* tetragonal intermetallic ScNi2Rh (No. 123): r2SCAN+SOC spin-only magnetisation 0.25 T
* cubic manganese aluminum silicide Mn4Al13Si4 (No. 216): r2SCAN+SOC spin-only magnetisation 0.06 T
* rhombohedral intermetallic Zr2Co3Ru (No. 166): r2SCAN+SOC spin-only magnetisation 0.50 T
* orthorhombic intermetallic YFeCo (No. 74): r2SCAN+SOC spin-only magnetisation 0.74 T
* trigonal intermetallic Fe2Ni3Ga (No. 164): r2SCAN+SOC spin-only magnetisation 1.25 T
* L12 Ni3Pd (Pm-3m): r2SCAN+SOC spin-only magnetisation 0.68 T [measured: Ni0.75Pd0.25 (alloy, Fm-3m): saturation moment per atom = 0.59 μB]
* hexagonal vanadium cobalt boride VCoB (No. 189): r2SCAN+SOC spin-only magnetisation 0.66 T
* V2CrIr9 (P4/mmm): r2SCAN+SOC spin-only magnetisation 0.12 T